Q: What does r2SCAN+rVV10 give for Ba1 Bi2 Mg1 Zn1 (space group P3m1, no. 156)?
A: The DOS(E_F) (with SOC) is 0.018 per eV per atom.

Task: estimate the DFT (r2SCAN) result for Fe1 Li1 P1 (space group P4/nmm, no. 129).
Answer: distance between the nearest iron and phosphorus atoms 2.30 Å and distance between the nearest lithium and phosphorus atoms 2.59 Å

Task: estimate the DFT (PBEsol) result for Fe3 Ni1 (space group P6_3/mmc, no. 194).
Answer: net magnetization 0.00 μ_B/atom

Task: estimate the DFT (r2SCAN) result for Ba6Pd2O (space group P21/c).
Answer: E_hull 68 meV atom⁻¹, cohesive energy 3.44 eV per atom and theoretical density 5.17 g cm⁻³

Task: estimate the r2SCAN+SOC result for holes in Sr6SbP3 (space group P21/m) (remark: The undoped crystal's own electrons and holes change the coefficient by 10 μV/K or more up to 10¹⁸ per cm³ at 900 K, and the second set's often at heavier doping and lower temperature too. Those values hang on the gap, and on giving electrons and holes the same relaxation time. r2SCAN usually makes a gap too narrow. HSE06 gives these bands a gap of 1.28 eV).
Answer: 900 K Seebeck coefficient when doped to 1e+18 carriers per cubic centimeter 615 μV K⁻¹, 900 K Seebeck coefficient when doped to 1e+19 carriers per cubic centimeter 447 μV K⁻¹, 900 K Seebeck coefficient when doped to 1e+20 carriers per cubic centimeter 247 μV K⁻¹ and 900 K Seebeck coefficient when doped to 1e+21 carriers per cubic centimeter 28 μV K⁻¹

Q: What does DFT (r2SCAN) give for Al3 Mg1 Pd2 (space group P6/mmm, no. 191)?
A: The mean net atomic charge of Mg from Bader analysis is 1.61 e, the mean net atomic charge of Pd from Bader analysis is -2.75 e and the mean net atomic charge of Al from Bader analysis is 1.30 e.

Q: What does r2SCAN+SOC give for negative charge carriers (e⁻) in Mo2 N7 Sr5 (space group P-1, no. 2)?
A: The peak τ-scaled power factor σS²/τ at 300 K is 6.8 ×10¹⁰ W/(m K² s), the peak τ-scaled power factor σS²/τ at 600 K is 12 ×10¹⁰ W/(m K² s) and the peak τ-scaled power factor σS²/τ at 900 K is 14 ×10¹⁰ W/(m K² s).

Task: estimate the r2SCAN+SOC result for negative charge carriers (e⁻) in Nb2 O8 Sr3 (space group R-3m, no. 166).
Answer: maximum power factor per unit relaxation time (PF/τ) for Seebeck magnitudes ≥ 100 μV/K at 300 K 2.8 ×10¹⁰ W/(m K² s), maximum power factor per unit relaxation time (PF/τ) for Seebeck magnitudes ≥ 100 μV/K at 600 K 7.7 ×10¹⁰ W/(m K² s) and maximum power factor per unit relaxation time (PF/τ) for Seebeck magnitudes ≥ 100 μV/K at 900 K 18 ×10¹⁰ W/(m K² s)

Q: What does r2SCAN+rVV10 give for a hexagonal WC(11-20)/trigonal ZrS2(0001) stack (remark: this method failed a lab check: work of separation)?
A: The work of separation is 1.24 J m⁻².

Task: estimate the r2SCAN+SOC result for p-type conduction in C1 Ga1 Sc3 (space group Pm-3m, no. 221) (remark: The undoped crystal's own electrons and holes change the coefficient by 10 μV/K or more up to 10²⁰ per cm³ at 300 K, up to 10²⁰ at 600 K and up to 10²¹ at 900 K, and the second set's often at heavier doping and lower temperature too. Those values, of which some even have their sign reversed, hang on the overlap, and on giving electrons and holes the same relaxation time. r2SCAN can close a real gap. HSE06 gives these bands no gap).
Answer: 300 K Seebeck coefficient when doped to 1e+18 carriers per cubic centimeter -34 μV K⁻¹, 300 K Seebeck coefficient when doped to 1e+19 carriers per cubic centimeter -31 μV K⁻¹, 300 K Seebeck coefficient when doped to 1e+20 carriers per cubic centimeter -1 μV K⁻¹ and 300 K Seebeck coefficient when doped to 1e+21 carriers per cubic centimeter 55 μV K⁻¹

Task: estimate the r2SCAN+rVV10 result for Cs1 Rb1 S2 Se1 Si1 (space group C2/m, no. 12).
Answer: electron band mass 1.30 m₀

Q: What does HSE06+SOC give for grumiplucite (Bi2HgS4)?
A: The undoped Seebeck coefficient at 900 K is -417 μV K⁻¹.

Task: estimate the r2SCAN+U result for Br5 Li1 Rb1 U1 (space group C2/c, no. 15).
Answer: E_hull 41 meV atom⁻¹ and theoretical density 4.01 g cm⁻³

Task: estimate the r2SCAN+rVV10 result for C10H6Cl3NO2S (space group P-1).
Answer: E_hull 317 meV atom⁻¹, cohesive energy 4.88 eV per atom and theoretical density 1.84 g cm⁻³

Experimentally, C4H8Cl2N8Zn (P21/c) has a = 4.931, b = 14.616, c = 15.503 Å (single crystal, 293 K, single-crystal X-ray diffraction, on the paper's own axes).
Task: estimate the r2SCAN+D3(BJ) result for C4H8Cl2N8Zn (space group P2_1/c, no. 14) (at 6 GPa).
Answer: a-axis length 4.743 Å, lattice constant b 12.94 Å, unit cell dimension c 13.96 Å, theoretical density 2.362 g cm⁻³, mean nearest-neighbor separation 1.228 Å and shortest Cl–neighbor distance in the first coordination shell 2.156 Å

Task: estimate the DFT (r2SCAN) result for Ca2 Ni1 O6 Pt1 (space group C2/m, no. 12).
Answer: cohesive energy with SOC 4.86 eV per atom

Task: estimate the r2SCAN+U result for MnSnSiO6 (space group P312).
Answer: modulus of elasticity in shear 142 GPa and E-modulus 357 GPa

Q: What does PET-MAD-S 1.6 (machine-learned potential) give for Hg1 Mg4 Te5 (space group R3m, no. 160)?
A: The ΔE_f is -0.91 eV per atom.

Q: What does r2SCAN+rVV10 with HSE06 band edges give for hexagonal Ru(0001)/rhombohedral NaN3(01-12) (remark: this method failed a lab check: a barrier's change between two metals on one substrate)?
A: The n-type Schottky barrier is 2.23 eV and the p-type Schottky barrier is 3.01 eV.

Task: estimate the DFT (r2SCAN) result for Sr2IrO3 (space group Immm) (remark: metallic, and in good metals electrons carry most of the heat).
Answer: Pugh's ductility index (B/G) 1.78, P-wave velocity V_P 5.28 km/s, transverse acoustic velocity 3.00 km/s, mean sound speed 3.33 km/s, Debye temperature θ_D 401 K and minimum lattice contribution to the thermal conductivity 1.0 W/m·K

Q: What does DFT (r2SCAN) give for F1 Ge6 Sr10 (space group I-42m, no. 121)?
A: The distance between the nearest strontium and fluorine atoms is 2.50 Å, the Ge–Ge nearest-neighbor distance is 2.57 Å and the distance between the nearest strontium and germanium atoms is 3.27 Å.

Q: What does DFT (r2SCAN) give for Al2 Cu1 Pt3 (space group P4/mmm, no. 123)?
A: The modulus of elasticity in shear is 71.4 GPa, the E-modulus is 192 GPa, the Poisson's coefficient ν is 0.34, the theoretical density is 13.9 g cm⁻³, the bulk modulus −V(∂P/∂V) is 205 GPa and the A_U is 0.53.

Q: What does DFT (r2SCAN) give for Cu2 Ni1 Ta1 (space group Pmmn, no. 59)?
A: The average Bader volume of Ta is 13.3 Å3, the average Bader volume of Ni is 12.8 Å3 and the average Bader volume of Cu is 12.3 Å3.

Q: What does DFT (r2SCAN) give for Al2 Ba1 Hg2 Mg1 (space group P-3m1, no. 164) (remark: without LO-TO splitting)?
A: The highest optical phonon frequency at Γ is 252 cm^-1.